DFT results

According to r2SCAN+U, Fe$_3$Sb(PO$_4$)$_6$ in R3, rhombohedral has an energy above hull of 121 meV/atom, a states at Fermi level of 0.22 per eV per atom, an unenhanced Sommerfeld coefficient of 17.7 mJ/(mol K²), a density of 3.17 g/cm³ and a formation energy with spin-orbit coupling of -1.960 eV/atom.
At the r²SCAN level, Ac$_2$AgIn$_3$ in Cm, monoclinic shows an energy above hull of 9 meV/atom, a cohesive energy of 3.43 eV/atom, a states at Fermi level of 0.52 per eV per atom, an unenhanced Sommerfeld coefficient of 7.32 mJ/(mol K²), a density of 8.49 g/cm³ and a formation energy with spin-orbit coupling of -0.577 eV/atom.
According to r²SCAN, Cu2BeSiS4 in I-42m has a vibrational entropy (50 K) of 16.0 J/(mol K), a vibrational entropy (100 K) of 54.4 J/(mol K), a vibrational entropy (200 K) of 131.2 J/(mol K), a vibrational entropy (298 K) of 192.8 J/(mol K), a vibrational entropy (600 K) of 319.2 J/(mol K) and a vibrational entropy (1000 K) of 418.4 J/(mol K).
Experimentally, TaGe2 (CrSi2 type, P6222) has a density of 11.28 g/cm³ (pycnometric). According to r²SCAN, TaGe2 in I4/mmm has an energy above hull of 77 meV/atom, a cohesive energy of 5.38 eV/atom, a states at Fermi level of 0.25 per eV per atom, an unenhanced Sommerfeld coefficient of 1.77 mJ/(mol K²), a density of 11.22 g/cm³ and a formation energy with spin-orbit coupling of -0.146 eV/atom.
According to r²SCAN, Ti$_4$NiInN$_2$ in P-6m2, hexagonal has an energy above hull of 98 meV/atom, a cohesive energy of 5.54 eV/atom, a states at Fermi level of 0.62 per eV per atom, an unenhanced Sommerfeld coefficient of 11.60 mJ/(mol K²) and a density of 6.26 g/cm³.
At the PBEsol+DMFT level, a La$_2$Fe$_3$(10-10) slab in P-3m1, trigonal (slab thickness = 7.0 Å) shows an electronic heat capacity coefficient γ of 80.85 mJ/(mol K²).
Experiment gives RuAl2 (Fddd) a heat capacity of 62.01 J/(mol K) (orthorhombic TiSi2 type, ceramic, 300 K, laser flash). At the GGA-PBEsol level, TiSi2-type RuAl$_2$ shows a lowest optical phonon at the zone centre (negative if imaginary) of 133.0 cm⁻¹, a mean linear thermal expansion coefficient at 300 K of 8.050 10⁻⁶/K, a mean Grüneisen parameter at 300 K of 1.670, a heat capacity at constant pressure at 300 K of 65.04 J/(mol K) and an entropy at 298.15 K of 65.34 J/(mol K).
According to r²SCAN, ZnPtO3 in R-3 has an isochoric heat capacity (50 K) of 15.5 J/(mol K), an isochoric heat capacity (100 K) of 38.5 J/(mol K), an isochoric heat capacity (200 K) of 73.0 J/(mol K), an isochoric heat capacity (298 K) of 93.5 J/(mol K), an isochoric heat capacity (600 K) of 115.0 J/(mol K) and an isochoric heat capacity (1000 K) of 121.0 J/(mol K).
At the PBEsol+DMFT level, CoNi3 in P4/nmm shows an electronic heat capacity coefficient γ of 60.20 mJ/(mol K²).
At the PBEsol+DMFT level, Sc4Ru3Co in Fmmm shows an electronic heat capacity coefficient γ of 15.728 mJ/(mol K²).
According to a learned potential, harmonic, at constant volume, without any electrons' part, on a structure that the potential relaxed and DFT didn't, Ba$_2$LaAu$_2$Zn in P4/mmm, tetragonal has a harmonic heat capacity at 298 K by a learned potential of 148.2 J/(mol K).
According to r2SCAN, quasi-harmonic to first order, at constant pressure, with the electrons' part, if any, Na$_5$Tb$_4$Si$_4$O$_{16}$F in I-4, tetragonal has a heat capacity at constant pressure at 300 K by r2SCAN of 564 J/(mol K).
According to r²SCAN, Ti$_4$Ta$_2$C$_3$As$_3$ in C2/c, monoclinic has an energy above hull of 7 meV/atom, a cohesive energy of 6.46 eV/atom, a states at Fermi level of 0.35 per eV per atom, an unenhanced Sommerfeld coefficient of 9.8 mJ/(mol K²), a density of 8.31 g/cm³ and a formation energy with spin-orbit coupling of -0.949 eV/atom.
At the r²SCAN level, La$_2$OsRhAs$_2$O$_2$ in P-4m2, tetragonal shows an energy above hull of 0.0 meV/atom, a cohesive energy of 6.17 eV/atom, a states at Fermi level of 0.16 per eV per atom, an unenhanced Sommerfeld coefficient of 3.12 mJ/(mol K²), a density of 8.58 g/cm³ and a formation energy with spin-orbit coupling of -2.062 eV/atom.
According to r²SCAN, Cu$_6$Au$_5$Zn in Immm, orthorhombic has an energy above hull of 15 meV/atom, a cohesive energy of 3.56 eV/atom, a states at Fermi level of 0.27 per eV per atom, an unenhanced Sommerfeld coefficient of 7.7 mJ/(mol K²), a density of 13.9 g/cm³ and a formation energy with spin-orbit coupling of -0.080 eV/atom.
At the r²SCAN level, Mo$_2$CuAl$_5$ in P4/mmm, tetragonal shows an energy above hull of 50 meV/atom, a cohesive energy of 4.45 eV/atom, a states at Fermi level of 0.10 per eV per atom, an unenhanced Sommerfeld coefficient of 1.84 mJ/(mol K²) and a density of 5.59 g/cm³.
At the PBEsol+DMFT level, Y$_2$CoPdC in C2/m, monoclinic shows an electronic heat capacity coefficient γ of 7.500 mJ/(mol K²).
According to r2SCAN+U, sarcopside-type Fe$_3$(PO$_4$)$_2$ has a vibrational entropy (50 K) of 12 J/(mol K), a vibrational entropy (100 K) of 52 J/(mol K), a vibrational entropy (200 K) of 144 J/(mol K), a vibrational entropy (298 K) of 224 J/(mol K), a vibrational entropy (600 K) of 402 J/(mol K) and a vibrational entropy (1000 K) of 554 J/(mol K).
At the PBEsol+DMFT level, a TiVGe(001) slab in I4/mmm, tetragonal (slab thickness = 6.9 Å) shows an electronic heat capacity coefficient γ of 8.319 mJ/(mol K²).
At the r2SCAN+rVV10, harmonic level, ordered HgSe$_{0.5}$S$_{0.5}$ in P-4m2, tetragonal shows a ratio of the lowest phonon gap's upper edge to its lower (1 if there is no gap) by r2SCAN of 1.34, a zero-point energy by r2SCAN of 22.8 meV per atom and a vibrational entropy at 298 K by r2SCAN of 97.6 J/(mol K).
At the PBEsol+DMFT level, AgCu$_2$GaS$_4$ in Pmn2$_1$, orthorhombic (uniaxial [001] strain of -3%) shows an electronic heat capacity coefficient γ of 16.880 mJ/(mol K²).
At the r²SCAN level, LiH$_2$PO$_4$ in Pna2$_1$, orthorhombic shows a vibrational entropy (50 K) of 8.0 J/(mol K), a vibrational entropy (100 K) of 26.4 J/(mol K), a vibrational entropy (200 K) of 66.4 J/(mol K), a vibrational entropy (298 K) of 102.4 J/(mol K), a vibrational entropy (600 K) of 192.0 J/(mol K) and a vibrational entropy (1000 K) of 275.2 J/(mol K).
At the r2SCAN, harmonic level, CsBaP in Pnma, orthorhombic (element: Ba) shows a ratio of the lowest phonon gap's upper edge to its lower (1 if there is no gap) by r2SCAN of 1.37, a zero-point energy by r2SCAN of 18.2 meV per atom, a vibrational entropy at 298 K by r2SCAN of 145.8 J/(mol K), a mean frequency of Ba's vibrations by r2SCAN of 80 cm⁻¹, a mean force constant of Ba by r2SCAN of 61 N/m and a root-mean-square displacement of Ba along one axis at 0 K by r2SCAN of 0.0435 Å.
At the PBEsol+DMFT level, Cr$_4$Fe in I4/m, tetragonal shows an electronic heat capacity coefficient γ of 31.080 mJ/(mol K²).
According to r2SCAN, quasi-harmonic to first order, at constant pressure, with the electrons' part, if any, TiCoNi$_2$ in Amm2, orthorhombic has a heat capacity at constant pressure at 300 K by r2SCAN of 94.0 J/(mol K).
At the PBEsol+DMFT level, ScCr$_2$Ge$_2$ in I4/mmm, tetragonal shows an electronic heat capacity coefficient γ of 48.840 mJ/(mol K²).
According to r²SCAN, FePd3Au in C2/c has an energy above hull of 31 meV/atom, a cohesive energy of 4.20 eV/atom, a states at Fermi level of 0.58 per eV per atom, an unenhanced Sommerfeld coefficient of 6.80 mJ/(mol K²), a density of 12.65 g/cm³ and a formation energy with spin-orbit coupling of -0.127 eV/atom.
According to r²SCAN, Ni2RuPtAl4 in R-3m has an energy above hull of 70 meV/atom, a cohesive energy of 5.23 eV/atom, a states at Fermi level of 0.64 per eV per atom, an unenhanced Sommerfeld coefficient of 12.16 mJ/(mol K²), a density of 8.40 g/cm³ and a formation energy with spin-orbit coupling of -0.765 eV/atom.
At the r²SCAN level, ScAgTe2 in P-421m shows an entropy at 298.15 K of 176.48 J/(mol K).
At the r²SCAN level, YTiP$_2$ in R-3m, rhombohedral shows an energy above hull of 108 meV/atom, a cohesive energy of 5.38 eV/atom, a states at Fermi level of 0.49 per eV per atom, an unenhanced Sommerfeld coefficient of 4.64 mJ/(mol K²) and a density of 4.39 g/cm³.
According to r²SCAN, CrRh$_3$Ir$_2$ in P2$_1$/m, monoclinic has an energy above hull of 39 meV/atom, a cohesive energy of 5.78 eV/atom, a states at Fermi level of 0.94 per eV per atom, an unenhanced Sommerfeld coefficient of 13.32 mJ/(mol K²), a density of 15 g/cm³ and a formation energy with spin-orbit coupling of -0.113 eV/atom.
According to r²SCAN, Hf$_2$TaGe$_6$ in C222, orthorhombic has an energy above hull of 56 meV/atom, a cohesive energy of 5.24 eV/atom, a states at Fermi level of 0.26 per eV per atom, an unenhanced Sommerfeld coefficient of 5.58 mJ/(mol K²), a density of 10.58 g/cm³ and a formation energy with spin-orbit coupling of -0.355 eV/atom.